DFT results

Crystal, Symmetry, System, expt., Theory, Remark, Result
"amorphous Fe-Co-B (24 at.% Co and 16 at.% B, balance Fe)", -, -, -, r²SCAN, a learned potential made the glass; some cells are partly ordered, density 7.69 g/cm^3
SrAs2S4, Cc, -, -, r2SCAN+rVV10, -, heat of formation -0.77 eV per atom
Sc2InS, P6_3/mmc, -, -, HSE06, doubtful: it includes the strain energy of another functional's geometry, heat of formation -1.29 eV per atom
Pd3Au2In2, R-3m, -, -, r²SCAN, -, ρλ along the worst axis 13.4 ×10⁻¹⁶ Ω m²
Sr2Ni3CuGe2, P3m1, -, -, r²SCAN, "metallic, and in good metals electrons carry most of the heat", K/μ 2.14; P-wave velocity VP 4.55 km s⁻¹; vt 2.44 km s⁻¹; mean sound velocity vm 2.72 km s⁻¹; Debye characteristic temperature 302 K; lower limit of lattice thermal conductivity 0.73 W/(m·K)
BaMg2SbBi, P3m1, using the SrMg2SbBi cell parameters, -, r²SCAN, -, average distance from each atom to its closest neighbor 2.978 angstrom; average Ba-site bond length (6 nearest neighbors) 3.457 angstrom
ZrSeS2, P2_1/m, -, -, r2SCAN+rVV10, -, "r2SCAN-BTE phonon thermal conductivity at 300 K, maximised over all directions 22.77 W/(m·K)"
TiGeMoS4, P-1, -, -, r2SCAN+rVV10, -, heat of formation -0.99 eV per atom
AuZn6Ga, P-1, -, -, r²SCAN, -, "abs. cross section per particle volume (small sphere in water, 400–700 nm) 9.2 μm²/μm³; abs. cross section per particle volume (small sphere in water, 700–1350 nm) 3.2 μm²/μm³"
CaAl2O4, P2_1/m, +1.2% [100] uniaxial strain, "unstrained CaAl2O4 (P21/c): refractive index 1.643 (at 589 nm, single value)", HSE06+BSE, -, n_BSE(589 nm) 1.846
Cu5Cr2O10, P-1, -, -, r2SCAN+U, -, magnetisation μ0M 0.17 T; degree of spin polarisation at the Fermi energy -100 %
Bi2CdGeO6, Pbcn, -, -, r²SCAN, -, principal component of the electric field gradient at the germanium site -3.05 ×10²¹ V/m²; asymmetry parameter of the electric field gradient at Ge 0.70; Ge quadrupolar coupling constant CQ (absolute value) 14.4 MHz; highest pure quadrupole resonance frequency of germanium 2.31 MHz
Y6Sc3C2N6, P-31m, pair: Sc Y, -, "a learned potential, in random cells that it relaxed and DFT didn't", -, "E_ord (MLIP energies, cells relaxed with the MLIP and not DFT) -18 meV/atom"
AlN, Fm-3m, -, "bulk modulus 295 GPa (powder, diamond anvil cell equation of state); AlN (wurtzite, P63mc): pressure slope of the gap 49 meV/GPa", r²SCAN, -, ∂Eg/∂p 36.8 meV/GPa; theoretical band gap volume deformation potential -10.2 eV; theoretical V(∂Eg^dir/∂V) -15.0 eV; B 276 GPa
BaSrPt4Sn2, P-6m2, -, -, r²SCAN, -, reflectivity (450 nm) 38 %; reflectivity (550 nm) 52 %; reflectivity (633 nm) 61 %; reflectivity (650 nm) 63 %
Ag2Sn2Te3, R-3m, -, -, HSE06+D3, -, theoretical band gap 0.66 eV
Rb2KCdBr5, I4/mcm, -, -, r2SCAN+rVV10, -, nearest-neighbour bond length d(Cd–Br) 2.58 angstrom; nearest-neighbour bond length d(Rb–Br) 3.32 angstrom; nearest-neighbour bond length d(K–Br) 3.69 angstrom
La2ScSbO7, Imma, T = 600 K, -, r²SCAN, -, lattice thermal conductivity (kL) 2.0 W/(m·K); isotope-pure lattice thermal conductivity (LTC) 2.0 W/(m·K); phonon thermal conductivity κph in grains of size 100 nm 1.7 W/(m·K); thermal diffusivity of the lattice 0.70 mm²/s; volumetric specific heat at constant volume 2.80 MJ/(m³ K); specific-heat-weighted anharmonic phonon linewidth in percent of frequency 6.1
Li2BaAsP, I4mm, -, -, r2SCAN + SOC, -, spin splitting of the valence band 0.00 meV; conduction-band spin splitting Δc 0.00 meV
Ga3AlAs3Sb, R3m, +2.4% (0001) biaxial strain, -, GFN1-xTB (tight binding), -, total energy per atom referenced to zero strain 9.558 meV/atom; avg. in-plane stress (+ = tension) 2.494 GPa
V5Si2As, I4/mcm, -, -, r²SCAN, -, heat of formation -0.57 eV per atom
Y4SnSeS2, P2/m, -, -, r²SCAN, -, Y 4d projected DOS at the Fermi level (states/eV per Y atom) 0.51; Sn 5s projected DOS at the Fermi level (states/eV per Sn atom) 0.002; Sn 5p projected DOS at the Fermi level (states/eV per Sn atom) 0.23; Se 4p projected DOS at the Fermi level (states/eV per Se atom) 0.074; S 3p projected DOS at the Fermi level (states/eV per S atom) 0.056
Fm-3m silver(110) grown on Pnma lanthanum ferrite (100), -, -, -, r2SCAN+rVV10, -, minimum atom–atom distance between film and substrate 2.30 angstrom; interface dipole potential step ΔV 0.319 eV
Ge3Se4O2, P1, +2.4% biaxial strain in the (010) plane, -, r²SCAN, -, lowest Γ-point phonon frequency excluding acoustic modes (imaginary reported as negative) 47.62 cm^-1; average ε∞ 6.280; long-wavelength refractive index n∞ averaged over polarisation directions 2.506
Sc2Co5Zn5, Pmmm, -, -, r²SCAN, -, net magnetization 0.55 μ_B/atom
BaxPb1−xHfO3 (x = 0.5)/BaxPb1−xSnO3 (x = 0.5) heterostructure on Ba0.5Pb0.5HfO3(001), -, -, -, a dielectric-dependent hybrid + SOC, -, ΔEv (first layer relative to the second layer) 0.573 eV; theoretical bandgap of the first layer 4.485 eV; theoretical bandgap of the second layer 2.922 eV
CuCNS, P63mc, -, band gap 3.6 eV, TASK, -, theoretical band gap 2.54 eV
NiBiAs, Pmn21, -, -, r²SCAN, -, "abs. cross section per particle volume (small sphere in water, 400–700 nm) 12 μm²/μm³; abs. cross section per particle volume (small sphere in water, 700–1350 nm) 3.8 μm²/μm³"
LaZnTl, P6_3/mmc, -, -, r²SCAN, -, unscreened free-carrier plasma energy ħω_p 2.81 eV; minimum Drude plasma frequency over polarization directions 2.17 eV; lowest bulk plasmon energy 11.51 eV; −ε′/ε″ (633 nm) 0.09; total solar absorptance of an opaque surface 45 %; T_vis of a 10 nm film 28 %
germanium diiodide/lead iodide vdW heterojunction, -, -, -, r2SCAN+rVV10, -, interlayer binding energy 8.91 meV Å⁻²; interlayer distance d 3.76 angstrom; potential step due to the interface dipole -0.00436 eV
K2NaAlP2, Ibam, -, -, r2SCAN+rVV10, -, electron effective mass for density of states calculations 0.97 m_e; 300 K effective density of conduction-band states NC 2.4e+19 cm^-3; CB1–CB2 separation 0.39 eV; hole effective mass 2.0 m_e; density of states effective mass of holes 4.5 m_e; effective valence band density of states (300 K) 2.4e+20 cm^-3
Ta4Au2CN, P-3m1, -, -, r²SCAN, -, bulk elastic modulus 236 GPa